KCuFeO2F2 (P4/nmm) was studied in r²SCAN+U, where its modulus of rigidity equals 32 GPa and its elastic modulus equals 84 GPa.
F₆InSn (R3̄) was studied in PBEsol, where its enthalpy of formation equals -2.37 eV per atom.
1L MoSe₂ contacted by TiN(100) was studied in r²SCAN+rVV10 with HSE06 band edges (remark: this method failed a lab check: a barrier's change between two contacts, against spectra), where its Ec − EF at the interface equals 0.214 eV and its EF − Ev at the interface equals 1.591 eV.
O₆PbSc₂Ti (R3) was studied in MACE-MPA-0 (machine-learned potential), where its C44 equals 45.70 GPa, its Poisson's ratio (Voigt–Reuss–Hill average) equals 0.327, its speed of sound (longitudinal, polycrystalline) equals 6.092 km/s, its S-wave velocity of the polycrystalline material equals 3.090 km/s and its Debye temperature from elastic wave velocities equals 440.3 K.
Within r2SCAN, GaIr₄Si₃Zr₂ (P4̄m2) is found to have a ρλ along the worst axis of 35.3 ×10⁻¹⁶ Ω m².
Within r2SCAN, the (110) surface of CdCl₄₀Tl₂₄Zn₇ (I4̄m2) is found to have a surface energy σ of 0.15 J/m².
MoO₆Sr₂Ta (I4/m) was studied in HSE06, where its electronic dielectric constant equals 5.06, its index of refraction (n) equals 2.25, its birefringence Δn equals 0.088, its normal-incidence reflectivity from ε∞ equals 0.148 and its electronic polarizability αe equals 18.0 Å³ per formula unit.
Ag_Sb in AgGeO₅Sb (C2/c) was studied in HSE06 (remark: further charges may be stable), where its trap level Et − Ev (−/2−) equals 1.08 eV and its trap depth Ec − Et (−/2−) equals 1.02 eV.
Within r²SCAN0, Nd2Te3 (Pnma) is found to have a length of lattice vector a of 12.306 Å, a cell parameter along the b axis of 4.426 Å and a unit cell dimension c of 12.061 Å. In experiments on it, a = 12.186, b = 4.387, c = 11.869 Å (153 K, diffraction, on the paper's own axes).
ordered Mg₀.₅Cd₀.₅S (P3m1) was studied in r2SCAN (remark: signs depend on the cell's orientation), where its electronic part of the linear electro-optic coefficient r22 equals 0.77 pm/V, its electronic part of the linear electro-optic coefficient r13 equals -0.42 pm/V, its electronic part of the linear electro-optic coefficient r33 equals 1.00 pm/V and its electronic part of the linear electro-optic coefficient r51 equals -0.42 pm/V.
O₅Sb₂ (Fdd2) ((001)-plane biaxial strain: +2%, cell clamped out of plane) was studied in r2SCAN, where its mean distance to the closest neighbouring atom equals 1.918 Å, its shortest Sb nearest-neighbour distance equals 1.908 Å and its longest center-to-vertex distance in the Sb coordination polyhedron equals 1.985 Å.
AlCo₆Ti₅ (Immm) was studied in r2SCAN, where its elastic constant C11 equals 302 GPa, its elastic constant C12 equals 103 GPa, its elastic constant C13 equals 95.2 GPa, its elastic constant C22 equals 281 GPa, its elastic constant C23 equals 108 GPa and its elastic constant C33 equals 300 GPa.
Within r²SCAN+rVV10, AuKMgTe₂ (Cmme) is found to have a 3p orbital population per K atom (occupied states) of 6.0, a normalized first moment of the occupied K 3p projected density of states about the VBM of -14.16 eV, a 5d orbital population per Au atom (occupied states) of 9.8, a normalized first moment of the occupied Au 5d projected density of states about the VBM of -3.00 eV, a 5s orbital population per Te atom (occupied states) of 1.9 and a normalized first moment of the occupied Te 5s projected density of states about the VBM of -10.50 eV.
The (112̄0) surface of Ga₄InPSb₄ (R3m) (6.4 Å thin film) was studied in r2SCAN, where its E_vac − E_CBM equals 4.56 eV.
Within rev-vdW-DF2, a two-dimensional (2D) nanosheet of CSeTa₂Te (remark: doubtful) is found to have an electron work function of 5.16 eV.
Within r2SCAN, InOPr₃ (Pm3̄m) is found to have a modulus of rigidity of 45 GPa and an elastic modulus of 113 GPa.
Within r2SCAN, CsTe2O6 (R-3m) is found to have a modulus of rigidity of 74 GPa and an elastic modulus of 184 GPa.
Within r2SCAN, Al₂Zr₃ (P4₂/mnm) is found to have an ωp of 2.67 eV, a r.m.s. Fermi speed of 2.25 ×10⁵ m/s, an interconnect figure of merit ρλ of 17.0 ×10⁻¹⁶ Ω m², a ħω_p,min of 2.12 eV, a ħω_p (max) of 3.52 eV and a product of resistivity and electron mean free path along the most favourable axis of 10.7 ×10⁻¹⁶ Ω m².
K₂O₆SbTa (Fm3̄m) was studied in HSE06, where its calculated minimum vertical gap between the valence and conduction bands equals 4.48 eV, its calculated Eg (with SOC) equals 4.43 eV and its calculated spin-orbit-corrected direct band-gap energy equals 4.47 eV.
Within r²SCAN with HSE06 band edges, Ga on Al's site in Ga3AlN4 (Pm) (in the growth that favours it most) is found to have a defect formation energy at mid-gap of 0.06 eV.
Pb2SnGeTe4 (Cm) (temperature: 300) was studied in r²SCAN+rVV10, where its largest principal value of the r2SCAN BTE lattice thermal conductivity tensor at 300 K equals 0.93 W/m·K, its isotopically pure average lattice thermal conductivity at 300 K (r2SCAN, BTE) equals 0.79 W/m·K, its four-phonon scattering rate of heat-carrying phonons normalized to their total rate at 300 K (Boltzmann equation, r2SCAN functional) equals 14.0 %, its phonon mean free path at which the normalized cumulative κL reaches 0.5 (BTE with r2SCAN, T = 300 K) equals 6.7 nm, its r2SCAN phonon thermal conductivity in the a direction at 300 K from Boltzmann transport theory equals 0.62 W/m·K and its b-axis lattice thermal conductivity at 300 K from the Boltzmann transport equation with r2SCAN equals 0.93 W/m·K.
GaMn₃ (Fm3̄m) was studied in LDA (remark: not the ground state), where its net magnetization equals 1.60 Bohr magnetons per atom. In experiments on GaMn3 (cubic D0_3, Fm-3m), the saturation moment per atom is 0.133 μB (film, 300 K, on V-buffered MgO, possible atomic disorder).
Within r²SCAN+rVV10, CaI₈K₃Tl₃ (R3̄m) is found to have a ⟨V_Bader⟩(K) of 22.8 Å^3, a ⟨V_Bader⟩(Tl) of 34.1 Å^3, a ⟨V_Bader⟩(Ca) of 14.9 Å^3 and a ⟨V_Bader⟩(I) of 55.4 Å^3.
Within PBEsol, AgCuLaY (F4̄3m) is found to have a cell volume per atom of 23.4 A^3/atom.
Within r2SCAN, ordered RuAs₁.₅P₀.₅ (Pm) is found to have a frequency of the highest polar LO mode of 427 1/cm.
Within r2SCAN, MoTaTi (Cmcm) is found to have an unscreened Drude plasma energy of 5.08 eV, an unscreened plasma energy (minimum over polarisation directions) of 3.78 eV, a lowest plasmon excitation energy of 14.42 eV, a localized surface plasmon resonance quality factor −ε1/ε2 at 633 nm of 0.27, a percentage of solar radiation absorbed by an opaque slab of 36 % and a T_vis of a 10 nm film of 22 %.
MnNi₂O₆Sn (R3) was studied in r²SCAN+U, where its enthalpy of formation equals -1.60 eV per atom.
Within r²SCAN+SOC, ScHf5 (P-62m) is found to have an enthalpy of formation of -0.01 eV per atom.
YGaO3 (Pcca) was studied in PBEsol, where its static relative permittivity equals 22.3.
P63/mmc Nb2AlC(10-10) on I41/a NbO2(100) was studied in r²SCAN+rVV10, where its smallest cross-interface atomic separation equals 1.93 Å and its interface dipole equals 0.44 eV.
BaO₂Pu (R3̄m) was studied in r²SCAN+U, where its 5p orbital population per Ba atom (occupied states) equals 5.8, its EF-referenced center of mass of the occupied Ba 5p partial DOS equals -14.24 eV, its 6d orbital population per Pu atom (occupied states) equals 1.4, its EF-referenced center of mass of the occupied Pu 6d partial DOS equals -4.46 eV, its 5f orbital population per Pu atom (occupied states) equals 5.3 and its EF-referenced center of mass of the occupied Pu 5f partial DOS equals -1.86 eV.
Within r²SCAN with spin–orbit coupling, MgSnSr (Pnma) (remark: The undoped crystal's own electrons and holes change the coefficient by 10 μV/K or more up to 10¹⁹ per cm³ at 300 K, up to 10²⁰ at 600 K and up to 10²⁰ at 900 K, and the second set's often at heavier doping and lower temperature too. Those values, of which some even have their sign reversed, hang on the overlap, and on giving electrons and holes the same relaxation time. r2SCAN can close a real gap. HSE06 gives these bands no gap) is found to have an undoped c-axis Seebeck coefficient at 300 K of -52 μV/K, an undoped c-axis Seebeck coefficient at 600 K of -35 μV/K and an undoped c-axis Seebeck coefficient at 900 K of -23 μV/K.